Table 8. Electron affinity of some elements
Element	EA (eV)
chromium (Cr)	0.68
scandium (Sc)	0.18
chlorine (Cl)	3.61
oxygen (O)	1.46
cobalt (Co)	0.66
carbon (C)	1.26